Computed values

K3MoTe4 [No. 217] by LAK → density of states within about 0.2 eV of the Fermi level 0.426 states/eV per atom, spin polarisation near the Fermi level 100 %, largest spin moment on one atom 1.142 μB
Ti6O [No. 162], uniaxial strain ε = +2% along [0001] by MGGAC → density of states within about 0.2 eV of the Fermi level 0.656 states/eV per atom
δ-Pd2Al3 [No. 164], +1.12% shear deformation between [0001] and [11-20] by revTPSS → density of states within about 0.2 eV of the Fermi level 0.239 states/eV per atom
ordered PtSe1.5Te0.5 [No. 156], uniaxial strain ε = -2% along [1-100] by rVV10 → density of states within about 0.2 eV of the Fermi level 0.315 states/eV per atom, energy relative to the unstrained cell 2.944 meV/atom, uniaxial stress, positive in tension -2.037 GPa
cubic Laves phase SrPd2 by LDA → density of states within about 0.2 eV of the Fermi level 0.455 states/eV per atom
PtO [No. 186] by r²SCAN → density of states within about 0.2 eV of the Fermi level 0.642 states/eV per atom, mean Fermi velocity 4.204 10⁵ m/s, energy relative to the P42/m structure 476.9 meV/atom
CaAgBi [No. 187] by SCAN → density of states within about 0.2 eV of the Fermi level 0.187 states/eV per atom
InRu2P [Cmcm], on the lattice of MgRu2P by PBEsol → density of states within about 0.2 eV of the Fermi level 0.673 states/eV per atom
TaWN(10-10) surface [No. 157], t_film = 9.0 Å by PBEsol → density of states within about 0.2 eV of the Fermi level 0.610 states/eV per atom
YMnNi4 [No. 216] by rMS-RPBEl → density of states within about 0.2 eV of the Fermi level 0.720 states/eV per atom, spin polarisation near the Fermi level -56.87 %, largest spin moment on one atom 4.067 μB
C11b Cr2Al [No. 139] by r2SCAN+rVV10 → density of states within about 0.2 eV of the Fermi level 0.771 states/eV per atom, mean Fermi velocity 3.055 10⁵ m/s
ZrTi2B6 [No. 166], constrained to the Ti2GaB6 lattice by SCAN → density of states within about 0.2 eV of the Fermi level 0.125 states/eV per atom
CaCu5-type LaCo5 by PBEsol → density of states within about 0.2 eV of the Fermi level 1.589 states/eV per atom, spin polarisation near the Fermi level -79.04 %, largest spin moment on one atom 1.434 μB; vs expt.: ordered moment 1.6 μB (for Co, 293 K, time-of-flight neutron powder diffraction)
RuPt7 [No. 225] by optB88-vdW → density of states within about 0.2 eV of the Fermi level 1.627 states/eV per atom
CaPd2Ge2 [No. 139] by PBEsol → density of states within about 0.2 eV of the Fermi level 0.521 states/eV per atom, Drude plasma energy (mean over directions) 5.363 eV, Drude plasma energy (in the basal plane) 5.214 eV, Drude plasma energy (along c) 5.648 eV, resistivity times mean free path, ρλ (mean over directions) 10.95 10⁻¹⁶ Ω m², resistivity times mean free path, ρλ (in the basal plane) 10.58 10⁻¹⁶ Ω m²
Ti4Ga2GeC [No. 164] by HSE06 → density of states within about 0.2 eV of the Fermi level 0.391 states/eV per atom
C49 HfGe2, (001) in-plane biaxial strain of -0.75% by r2SCAN+D3(BJ)-ATM → density of states within about 0.2 eV of the Fermi level 0.252 states/eV per atom, energy relative to the unstrained cell 1.400 meV/atom, mean in-plane stress, positive in tension -1.716 GPa
Sc3ZnAl2 [No. 123], +3% equibiaxial strain in (110), other strain components zero by LDA → density of states within about 0.2 eV of the Fermi level 0.626 states/eV per atom, energy relative to the unstrained cell 20.73 meV/atom, mean in-plane stress, positive in tension 5.699 GPa
Cr8InGa [P4/m] by AM05 → density of states within about 0.2 eV of the Fermi level 0.290 states/eV per atom, largest spin moment on one atom 1.126 μB
In3BAsSb3 [No. 160] by SG4 → density of states within about 0.2 eV of the Fermi level 0.110 states/eV per atom
Ru2PtCu2Al3 [Cmm2] by r²SCAN → density of states within about 0.2 eV of the Fermi level 0.576 states/eV per atom
BaPtZnIn [R3m], +0.75% uniaxial strain along [0001] by LDA → density of states within about 0.2 eV of the Fermi level 0.494 states/eV per atom, mean Fermi velocity 4.815 10⁵ m/s, energy relative to the unstrained cell 0.124 meV/atom, uniaxial stress, positive in tension 0.393 GPa
AlB3NAs3 [No. 6] by HSE06 → density of states within about 0.2 eV of the Fermi level 0.179 states/eV per atom
IrZn8(1 0 0) surface [No. 139], t_film = 12.2 Å by HISS (remark: doubtful) → density of states within about 0.2 eV of the Fermi level 0.259 states/eV per atom